Within r²SCAN, Y8As3NSe4 (R-3m) is found to have a small-sphere absorption in water over the 400–700 nm range of 11 μm²/μm³ and a small-sphere absorption in water over the 700–1350 nm range of 21 μm²/μm³. Within r²SCAN, HgBeS2 (Pna21) (at 300 K) is found to have a frequency ω at which the normalized cumulative κL reaches 50% of 30 cm-1 and a frequency ω at which the normalized cumulative κL reaches 90% of 189 cm-1. Cs2SbF8 (C2/m) was studied in r²SCAN, where its minimum Sb–F interatomic distance equals 1.89 angstrom, its F–F nearest-neighbor distance equals 1.98 angstrom and its minimum Cs–F interatomic distance equals 2.92 angstrom. Cs2Ca3Cl8 (C2/m) was studied in r2SCAN+rVV10, where its electron DOS mass mde equals 0.52 mₑ, its CB effective density of states at room temperature equals 9.4e+18 per cm³, its energy difference between the first and second conduction bands equals 0.56 eV, its hole effective mass equals 8.3 mₑ, its hole DOS effective mass equals 9.6 mₑ and its NV (300 K) equals 7.5e+20 per cm³. Within r²SCAN, Fe3Pt (Fm-3m) is found to have an elastic shear modulus of 78.1 GPa, an elastic modulus of 207 GPa, a Poisson ratio (ν) of 0.33, a density of 11.6 g/cm3, a bulk modulus of 199 GPa and an elastic anisotropy index Aᵁ of 0.88. Zr substituting for vanadium in Ta2VMoC2 (P3m1) (1 out of 4) was studied in HSE06 (remark: doubtful: the average over energy may be far from the value at the Fermi level itself, and can even change the other way), where its density of states within about 0.4 eV of the Fermi energy equals 0.298 states/eV per atom. NdOs2B2 (Fddd) was studied in r²SCAN, where its ρλ product along the least favorable axis equals 42.5 ×10⁻¹⁶ Ω m². ErGa6 (P4/nbm) was studied in r²SCAN, where its electrical resistivity along the a axis at room temperature equals 21 micro-ohm cm and its c-axis resistivity at room temperature equals 50 micro-ohm cm. Within PBEsol, V5Cr3 (R32) is found to have a density of states within about 0.4 eV of the Fermi energy of 1.196 states/eV per atom, a Voigt–Reuss–Hill shear modulus of 47.62 GPa, an E_VRH of 133.3 GPa, a highest Γ-point phonon frequency of the simulation cell of 317.9 cm-1, an enthalpy of mixing ΔH_mix with respect to pure Pm-3n chromium and Pm-3n vanadium of -3.612 meV per atom and a Poisson's ratio νH in the Hill approximation of 0.400. Within r2SCAN+rVV10, LaAgTe2 (P2_1/c) is found to have a number of 4d electrons per silver atom in filled states of 9.9, an occupied Ag 4d band center relative to the valence band maximum of -4.44 eV, a number of 5d electrons per lanthanum atom in filled states of 1.9, a number of 4f electrons per lanthanum atom in filled states of 0.2, an occupied La 4f band center relative to the valence band maximum of -1.43 eV and a number of 5s electrons per tellurium atom in filled states of 1.7. Within HSE06, Zn2Fe3VO8 (C2/m) is found to have a maximum magnitude of the atomic-sphere moment μ(Fe) of 4.04 μB, a maximum magnitude of the atomic-sphere moment μ(V) of 1.51 μB and a maximum magnitude of the atomic-sphere moment μ(O) of 0.29 μB. Within LDA, NbPt2S4Se2 (C2/m) (at 6 GPa) is found to have a density of states within about 0.2 eV of the Fermi energy of 0.488 states/eV per atom. Within r2SCAN+rVV10, HfTe5 (Cmcm) (for T = 300 K) is found to have a cubic anharmonicity of the forces at classical thermal amplitudes as a percentage of the harmonic term of 19, a four-phonon percentage of the total scattering rate of heat-carrying phonons of 10 and a percentage contribution of tunneling to thermal conductivity of 3. A Mg vacancy defect in ordered Mg0.2Cd0.8S (I-4) was studied in HSE06, where its transition level (+2/0) above Ev equals 0.85 eV, its transition level (+2/0) below Ec equals 1.73 eV, its transition level (0/-2) above Ev equals 1.29 eV and its transition level (0/-2) below Ec equals 1.29 eV. Ba4LaO5 (I4) was studied in r2SCAN+rVV10, where its elastic shear modulus equals 40 GPa and its elastic modulus equals 103 GPa. Within r²SCAN, CoAsS (Pca21) is found to have an atomic volume of 14 Å³/atom. As measured, it has a volume of 14.49 Å³/atom (diffraction). Ti5Ir4Pt (P4/mmm) was studied in r²SCAN, where its bare plasma frequency ωpl equals 4.51 eV, its RMS Fermi velocity equals 3.81 ×10⁵ m/s, its figure of merit ρ0λ equals 10.1 ×10⁻¹⁶ Ω m², its minimum plasma energy ħω_p equals 3.92 eV, its Drude plasma energy (maximum over directions) equals 4.78 eV and its ρ0λ along the best axis equals 8.69 ×10⁻¹⁶ Ω m². Cu2MoO4(SeO3) (P2_1/c) was studied in r2SCAN+rVV10 shifted to the HSE06 gap, where its refractive index n (λ → ∞) equals 2.04, its electronic contribution to the dielectric constant equals 4.15, its n(589 nm) equals 2.10, its Δn(λ → ∞) equals 0.165, its optical anisotropy Δn (589 nm) equals 0.189 and its Abbe number equals 21. chalcopyrite CuAlS2 (I-42d) was studied in LDA, where its elastic constant C33 equals 130.0 GPa, its elastic constant C44 equals 52.36 GPa, its Poisson's ratio νH in the Hill approximation equals 0.323, its polycrystalline longitudinal elastic wave velocity vl equals 6.376 km/s, its speed of sound (shear waves, polycrystal) equals 3.260 km/s and its ΘD (elastic) equals 416.8 K. Within HSE06, CsRu2O8 (R-3m) is found to have a calculated bandgap energy of 0.0 eV. Within r2SCAN shifted to the HSE06 gap, Ag2CO3 (C2/c) is found to have a calculated offset of the absorption onset above the band gap of 1.00 eV, a direct-transition absorption onset at α = 10 × 10⁴ cm⁻¹ of 4.67 eV, a direct-transition absorption coefficient α(589 nm) of 0.00 per μm and a limiting efficiency of a 0.5-micrometre-thick solar cell based on the direct absorption spectrum of 4.9 %. Within r²SCAN, NaPaOS2 (Cmcm) is found to have a mh* along c of 0.31 mₑ, a hole effective mass along the a axis of 1.6 mₑ and a hole effective mass along b of 8.4 mₑ. Hole self-trapping in K2Na4Be2O5 (P4_2/mnm) was studied in r²SCAN, where its trapping energy equals 0.70 eV, its energy level above the valence band maximum equals 1.66 eV, its lattice distortion energy equals 0.96 eV and its hopping barrier equals 0.25 eV. Within LDA, ordered BeTe0.75Se0.25 (Amm2) is found to have a calculated Eg^dir of 1.927 eV. Within r²SCAN, Ba2CaMoO6 (Fm-3m) is found to have a pressure coefficient of the band gap dE_g/dP of 12.3 meV/GPa, a calculated V(dE_g/dV) of -1.51 eV, a calculated V(∂Eg^dir/∂V) of -1.56 eV and a bulk modulus of 123 GPa. the Mn6AlSi(1 1 2) surface (P4/mmm) was studied in r²SCAN, where its surface energy equals 1.8 J/m². Within r²SCAN, the tetragonal Fe3B(3 1 0) surface (I-4) is found to have a surface energy of 2.6 J/m². Si3C2 (Cm) (ε_biax = +0.8% in the (001) plane) was studied in PET-OMAD-S (machine-learned potential), where its atomic volume equals 12 Å³/atom. Ga2AlBN4 (P-42m) was studied in r²SCAN, where its conduction-band effective mass equals 0.29 mₑ. Within r²SCAN, H_i migration in corundum Al2O3 (R-3c) (q = +1) is found to have an energy barrier for three-dimensional migration of 0.88 eV. Within r²SCAN, Ge (110) with a Pt5Ga3 overlayer is found to have an interfacial energy of 0.33 J/m². Within r2SCAN with HSE06 band edges, a Bi vacancy defect in Ti2Ir2BiAs (Pm) (1a (0.49, 0, 0.01), allowed μi giving the lowest defect ΔHf) is found to have a charge-state +3 formation energy (EF at the VB maximum) of 3.90 eV, a charge-state +2 formation energy (EF at the VB maximum) of 3.97 eV, a charge-state +1 formation energy (EF at the VB maximum) of 3.39 eV, a charge-state 0 formation energy (EF at the VB maximum) of 3.82 eV, a charge-state -1 formation energy (EF at the VB maximum) of 4.43 eV and a charge-state -2 formation energy (EF at the VB maximum) of 5.21 eV.